Simulation summary

crystal & space group & case & theory & remark & result & measured \\
\hline
HgTeCl & C2/m, #12 & - & r2SCAN+rVV10 & - & energy above hull 48 meV/atom; cohesive energy 2.02 eV/atom; density 6.49 g/cm³; formation energy with spin-orbit coupling -0.497 eV/atom & - \\
layered antiperovskite Li$_7$O$_2$Br$_3$ & I4/mmm, #139 & - & vdW-DF3-opt1 & - & volume 14 Å³ per atom & volume 14.66 Å³/atom (diffraction) \\
SrLaPt10 & Pmmm & - & DFT-r2SCAN & - & states at Fermi level with spin-orbit coupling 0.64 per eV per atom & - \\
Sc$_6$SbAs$_2$S$_3$ & C2/m, #12 & - & DFT-r2SCAN & - & nearest neighbours (Sc–S) 2.59 Å; nearest neighbours (Sc–As) 2.69 Å; nearest neighbours (Sc–Sb) 2.83 Å & - \\
B2 AgSc & - & +0.5% biaxial strain in the (001) plane & DFT-PBEsol & - & density 6.542 g/cm³; mean distance to the nearest neighbour 2.932 Å; shortest distance from Ag to its first shell of neighbours 2.932 Å; longest distance from Ag to its first shell of neighbours 2.932 Å; strain normal to the (001) plane -0.771 % & - \\
Sc2O2Se & P63/mmc & at 300 K & DFT-r2SCAN & - & lattice thermal conductivity (a) 14 W/(m K); lattice thermal conductivity (b) 14 W/(m K); lattice thermal conductivity (c) 13 W/(m K) & - \\
Mg$_5$TiPd$_6$ & Cmmm, #65 & - & DFT-r2SCAN & metallic, and in good metals electrons carry most of the heat & bulk over shear modulus 3.75; longitudinal sound speed 4.59 km/s; transverse sound speed 2.03 km/s; mean sound speed 2.30 km/s; Debye temperature 273 K; minimum lattice thermal conductivity 0.77 W/(m K) & - \\
wurtzite AlN & P63mc & Zn on Al's site next to a vacancy of Al & DFT-HSE06 & Zn_Al–v_Al(-4) may not be converged; Zn_Al–v_Al can rearrange into a lower defect & net spin moment (charge -4) 0 μB & - \\
La$_6$PdTe$_5$ & C2/m, #12 & - & r2SCAN+rVV10 & - & energy of formation -1.7 eV per atom & - \\
BiVCl$_6$ & R$\bar{3}$, #148 & +2% uniaxial strain along [0001], other dimensions held & HSEsol & - & net moment 0.2 μB per atom & - \\
CaMgBi$_2$ & P4/nmm, #129 & - & r2SCAN+rVV10 & - & bulk modulus 37 GPa & - \\
Ba3Ga4O9 & P-1 & - & DFT-r2SCAN & - & r2SCAN gap without the coupling 3.62 eV & - \\